First-principles data

tetragonal perovskite PbTiO3, ruthenium in an interstitial position by HSE06 (remark: further charges may be stable) => E_ZPL (electron capture, initial charge +2) 1.73 eV, lattice relaxation energy for electron capture by the +2 charge state 1.16 eV
Ra3Mn2IrO9 (R-3m, No. 166) by r2SCAN+U => N(E_F) with SOC 0.08 per eV per atom
Zr4GeSi (I422, No. 97) by r2SCAN => softest optical mode frequency at q = 0 (negative if unstable) 139.6 cm-1
Ca2Al2SiO7 (P-421m, No. 113) by r2SCAN => bulk modulus 113 GPa [experimental value: Ca2Al2SiO7 (alloy, P-421m): bulk modulus = 106.1 GPa (synchrotron X-ray diffraction)]
CaRh2B2 (Fddd) by r2SCAN => √⟨u_a²⟩ of B at 298 K 0.095 Å, root-mean-square displacement of boron atoms along b at 298 K 0.078 Å, root mean square atomic displacement (B, ∥ c, 298 K) 0.081 Å
Hf2Pd2AlBi (I-42d, No. 122) by r2SCAN => energy above the ground-state hull 16 meV/atom, E_coh per atom 5.09 eV per atom, crystal density 10.66 g/cm³, formation energy with SOC -0.604 eV per atom
ZrTi2PdO (I4/mcm, No. 140) by r2SCAN => net spin moment 0.00 μ_B/atom
Ca2ZnIn3 (Cm, No. 8) by r2SCAN => elastic constant C44 33.0 GPa, elastic constant C55 28.5 GPa, elastic constant C66 31.9 GPa, elastic constant C15 5.9 GPa, elastic constant C25 5.8 GPa, elastic constant C35 3.2 GPa
Cu3CdTi4O12 (Im-3, No. 204), T = 300 K by r2SCAN => phononic part of the thermal conductivity 3.7 W/(m·K), isotope-pure lattice thermal conductivity (LTC) 4.0 W/(m·K), lattice contribution to the thermal conductivity with 100 nm grains 3.6 W/(m·K), lattice contribution to the thermal diffusivity 1.2 mm²/s, volumetric specific heat at constant volume 3.21 MJ/(m³ K), heat-capacity-weighted mean anharmonic linewidth relative to frequency (%) 4.1
DyHBr2 (R3m) by HSE06 (remark: 4f levels left out) => calculated bandgap energy 4.64 eV
ZnFeS2 (P-4m2, No. 115), temperature: 300 by r2SCAN (remark: without scattering by spins) => largest principal value of the r2SCAN BTE lattice thermal conductivity tensor at 300 K 29.19 W/(m·K), r2SCAN-BTE orientationally averaged lattice thermal conductivity at 300 K in the isotopically pure limit 30.07 W/(m·K), r2SCAN phonon thermal conductivity in the a direction at 300 K from Boltzmann transport theory 27.62 W/(m·K), BTE-calculated b-direction phonon thermal conductivity κ_ph at 300 K in r2SCAN 27.62 W/(m·K), c-axis lattice thermal conductivity at 300 K from the Boltzmann transport equation with r2SCAN 29.19 W/(m·K)
V5Pd (Cmmm, No. 65), in the Nb5Pd lattice by r2SCAN (remark: doubtful) => net spin moment 0.47 μ_B/atom